{"formula": "Sn2KCl5", "sg": "I4/mcm", "case": "holes", "xc": "HSE06 + spin-orbit coupling", "S (900 K, doping 1e+18 cm⁻³) [μV/K]": 753, "S (900 K, doping 1e+19 cm⁻³) [μV/K]": 555, "S (900 K, doping 1e+20 cm⁻³) [μV/K]": 356, "S (900 K, doping 1e+21 cm⁻³) [μV/K]": 159}
{"formula": "La3NTeSe", "sg": "P2_1/m", "xc": "r2SCAN+rVV10", "La 5d orbital occupancy per atom": 1.8, "centre of gravity of the occupied La 5d states with respect to the Fermi energy [eV]": -2.83, "La 4f orbital occupancy per atom": 0.2, "centre of gravity of the occupied La 4f states with respect to the Fermi energy [eV]": -2.53, "N 2p orbital occupancy per atom": 3.8, "centre of gravity of the occupied N 2p states with respect to the Fermi energy [eV]": -2.84}
{"formula": "CoZr3N", "sg": "Cmcm", "xc": "r2SCAN meta-GGA", "remark": "metallic, and in good metals electrons carry most of the heat", "Pugh's ratio B/G": 1.79, "compressional wave velocity [km s⁻¹]": 6.24, "sound velocity v_T (shear mode) [km s⁻¹]": 3.53, "average acoustic velocity [km s⁻¹]": 3.93, "θ_Debye [K]": 463, "κ_ph,min [W m⁻¹ K⁻¹]": 1.2}
{"formula": "MoFe2O6", "sg": "Aea2", "xc": "r2SCAN+U", "max. atomic moment [μB]": 3.79, "net magnetization [T]": 0.00, "ferromagnetic stabilization energy relative to the lowest competing magnetic order [meV per magnetic atom]": -205}
{"formula": "P4/nmm LaOF(001) on F-43m SiGe(110), fit 2", "xc": "r2SCAN+rVV10", "work of separation per unit area [J/m2]": 1.01, "shortest nearest-neighbour distance across the interface [Å]": 1.72, "interface dipole potential step ΔV [eV]": -0.509}
{"formula": "NpY3Tl4S8", "sg": "R-3m", "xc": "r2SCAN+rVV10", "centroid of the occupied Np 5f PDOS (E_VBM = 0) [eV]": -0.38, "S 3p orbital occupancy per atom": 4.7, "centroid of the occupied S 3p PDOS (E_VBM = 0) [eV]": -3.07}
{"formula": "La3Al5S12", "sg": "Ia-3d", "xc": "r2SCAN meta-GGA", "E above hull [meV/atom]": 0.0, "cohesive energy E_c [eV per atom]": 5.02, "density [g/cc]": 3.55}
{"formula": "orthorhombic SiSe2", "sg": "Ibam", "case": "N_Se center", "xc": "HSE06 hybrid DFT", "remark": "further charges may be stable", "zero-phonon line (ZPL) for electron capture at q = 0 [eV]": 1.99, "lattice reorganization energy λ (e⁻ capture, initial q = 0) [eV]": 0.88, "mean phonon energy E_ph for capture of an electron by the 0 charge state [meV]": 50, "classical barrier height E_b for radiationless electron capture at defect charge 0 [eV]": 0.35, "emission peak energy for radiative electron capture in charge state 0 [eV]": 1.11, "luminescence band width at 300 K for capture of an electron by the defect with charge 0 [eV]": 0.57}
{"formula": "MnCs2P2Se6", "sg": "P2_1/c", "xc": "r2SCAN+rVV10", "remark": "without LO-TO splitting", "highest optical phonon frequency at Γ [cm^-1]": 479, "lab value": "highest zone-centre phonon 481 cm⁻¹ (powder, far-infrared absorption in a CsI pellet)"}
{"formula": "FeCuNi5", "sg": "Imm2", "xc": "SevenNet-0 (machine-learned potential)", "cell volume per atom [Å^3/atom]": 10.9}
{"formula": "MnB2I8", "sg": "C2/m", "xc": "r2SCAN+U+rVV10 shifted to the HSE06 gap", "refractive index n along [010] at λ = 589 nm": 2.11, "index of refraction at 17° to the a-axis for a wavelength of 589 nm": 2.19, "n(589 nm) at 23° from c": 2.23}
{"formula": "GaMnF5", "sg": "C2/c", "xc": "r2SCAN+U", "V_zz at the Mn nucleus [×10²¹ V/m²]": -5.10, "η of the EFG at Mn": 0.10, "magnitude of the Mn quadrupole coupling constant [MHz]": 40.7, "highest-frequency Mn NQR line [MHz]": 12.2, "V_zz at the Ga nucleus [×10²¹ V/m²]": 5.77, "η of the EFG at Ga": 0.51}